Simulation summary

| compound | space group | case | functional | remark | result | experiment |
|---|---|---|---|---|---|---|
| Ti2CrIr2CuAl2 | P-4m2 | - | r²SCAN | - | Fermi-level density of states g(EF) in the presence of SOC 0.23 per eV per atom; binding energy per atom relative to free atoms (SOC included) 5.32 eV atom⁻¹ | - |
| Mg2HfO4 | C2/m | O vacancy, site 4i at 0.16 0 0.32, in the growth that favours it most | r2SCAN with HSE06 band edges | further charges may be stable | formation energy (EF = Eg/2) -0.30 eV | - |
| Ca2NiPtO6 | No. 14 | - | r2SCAN+U | without LO-TO splitting | maximum zone-center phonon frequency (no LO-TO splitting) 608 cm⁻¹ | - |
| ZnAl4As4S | No. 160 | - | r²SCAN | - | lowest optical phonon frequency at Γ (imaginary shown as negative) 53.40 cm⁻¹; average high-frequency dielectric constant 7.643; orientationally averaged refractive index in the long-wavelength limit 2.765 | - |
| B2S2O9 | C2 | - | r2SCAN+rVV10 | - | hole effective mass mh* at 8° from [001] 2.5 m_0; b-axis hole mass mh,b 4.8 m_0; m* of holes at 8° from the normal to (100) 5.3 m_0 | - |
| RbScTe2 | No. 164 | - | PET-OMAD-S (machine-learned potential) | - | C44 19.54 GPa; VRH Poisson's ratio 0.253; longitudinal sound speed in the polycrystalline material 3.409 km/s; transverse wave speed cT in a polycrystalline solid 1.962 km/s; elastic Debye temperature θD 202.0 K | - |
| europium(III) phosphate | No. 14 | - | r2SCANh | - | lattice parameter along the a axis 6.341 Å; lattice parameter b 6.879 Å; cell length c 8.022 Å; interaxial angle β 126.29 deg | b = 6.864 Å (powder X-ray diffraction, on the paper's own axes) |
| ZnGa6ON6(10-10) | No. 173 | - | r²SCAN | on the first side of (10−10), C nearest to Ga, H to N | r2SCAN E_act for surface dissociation of CH4 (gas-phase initial state) 0.70 eV; CH4 dissociation barrier relative to the adsorbed molecule at the r2SCAN level 0.88 eV; r2SCAN saddle-point energy for CH4 dissociation 0.70 eV | - |
| Zr2PdGe2 | No. 127 | - | r²SCAN | - | density of states at the Fermi level 0.54 per eV per atom | - |
| Bi3SbNb4O16 | No. 1 | - | r²SCAN | - | mean nearest-neighbour (NN) distance of antimony for a coordination number of 6 2.398 Å | - |
| Ba5(BO3)3Br | No. 173 | - | r2SCAN+rVV10 | - | magnetic moment 0.00 μ_B/atom | - |
| Sc2Ge | P4/nmm | - | r²SCAN | - | absorptive part ε2 of the interband dielectric function averaged from 800 to 2500 nm 17 | - |
| K2BiInS4 | P2/m | - | r2SCAN shifted to the HSE06 gap with spin–orbit coupling | - | computed absorption onset relative to the band gap 0.38 eV; direct absorption onset at α = 10 μm⁻¹ 2.75 eV; 589 nm absorption coefficient due to k-conserving transitions 0.00 per μm; theoretical maximum power conversion efficiency of a 0.5 μm thick solar cell from direct absorption 10.4 % | - |
| YSc3In2N6 | No. 164 | Pb on the In site, on 1 of 8 sublattice sites | r²SCAN | - | lattice parameter along the a axis 3.290 Å; cell length c 15.88 Å; ⟨d⟩ from the doped site to its 6 NNs 2.353 Å; ΔV/V (per-atom volumes) 0.655 % | - |
| ScZrLiZn | No. 99 | - | MACE-MPA-0 (machine-learned potential) | doubtful: it relaxed to a cell whose proportions differ from the given one's by over 8% | cell volume per atom 19.1 Å³ per atom | - |
| Li2V6O13 | No. 12 | - | r2SCAN+U | - | mean Bader atomic volume of lithium 3.7 Å^3; mean Bader atomic volume of vanadium 7.3 Å^3; mean Bader atomic volume of oxygen 14.0 Å^3 | - |
| Y2TeS2 | No. 71 | mobile holes (h⁺) | HSE06 with spin–orbit coupling | - | maximum power factor divided by relaxation time at 300 K 17 ×10¹⁰ W/(m K² s); maximum power factor divided by relaxation time at 600 K 34 ×10¹⁰ W/(m K² s); maximum power factor divided by relaxation time at 900 K 40 ×10¹⁰ W/(m K² s) | - |
| Mg4Pt3 | No. 166 | - | r²SCAN | - | ε1 at 633 nm -11; imaginary part of the dielectric function at 633 nm 18 | - |
| MgYNO | No. 123 | - | GGA-PBEsol | doubtful: two programs disagree under PBEsol | lowest optical phonon frequency at Γ (imaginary shown as negative) -58.54 cm⁻¹ | - |
| VN (100) grown on SrSnO3 (010) | - | - | r2SCAN+rVV10 | - | minimum interfacial distance 2.13 Å; interface dipole potential 0.416 eV | - |
| Mn2VAl | No. 123 | - | r²SCAN | - | interband contribution to ε2 at 3 eV 19; interband contribution to ε2 at 5 eV 9.0 | - |
| Cr5SnS8 | No. 8 | - | r²SCAN | - | Vzz at the Sn nucleus -22.7 ×10²¹ V/m²; Sn quadrupolar asymmetry parameter ηQ 0.71 | - |
| hafnium diselenide | No. 166 | -3% (0001) biaxial strain | SCAN+rVV10 | - | cell volume per atom 24.6 Å³ per atom | - |
| FeRu3Al4 | No. 123 | - | GGA-PBEsol | - | lowest optical phonon frequency at Γ (imaginary shown as negative) 107.4 cm⁻¹ | - |
| Bi2ScS4Br | C2/m | - | r2SCAN+rVV10 | - | m* of holes at 13° from the normal to (100) 0.68 m_0; b-axis hole mass mh,b 0.70 m_0; hole effective mass mh* at 13° from [001] 1.7 m_0 | - |
| K2ZnBr3Cl | No. 11 | - | HSE | - | computed min. direct gap 5.08 eV; computed band gap including spin-orbit coupling 5.02 eV | - |
| AgAu4I5 | C2221 | - | HSEsol, of the electrons alone, at long wavelengths | - | refractive index (RI) 2.274; refractive index anisotropy (Δn) 0.357 | - |
| Pm-3m ScAl3(111) on R-3 ZnGeO3(0001) | - | - | r2SCAN+rVV10 | this method failed a lab check: work of separation | work of interfacial separation 1.12 J/m² | - |
| Nb2Rh5Ga | No. 55 | - | r²SCAN | - | plasma frequency ωp 1.78 eV; rms band velocity at the Fermi level 3.20 ×10⁵ m/s; bulk resistivity × electron mean free path 53.0 ×10⁻¹⁶ Ω m²; lowest plasma frequency ωp 1.53 eV; maximum Drude plasma frequency 2.19 eV; electrical resistivity times electron mean free path (ρ·λ) for transport along the best axis 35.5 ×10⁻¹⁶ Ω m² | - |
| B6P | R-3m | - | optB88-vdW | - | formation energy -0.31 eV atom⁻¹ | formation enthalpy -129.7 kJ/mol (298 K, from white phosphorus; uncertainty up to 25 kcal/mol; assumed Debye temperature used, vapour equilibrium) |
| Ba4SbCl5 | No. 71 | - | r²SCAN | - | formation energy -2.50 eV atom⁻¹ | - |
| Nb3Co3C | No. 227 | - | r²SCAN | - | cell volume per atom 13.1 Å³ per atom | - |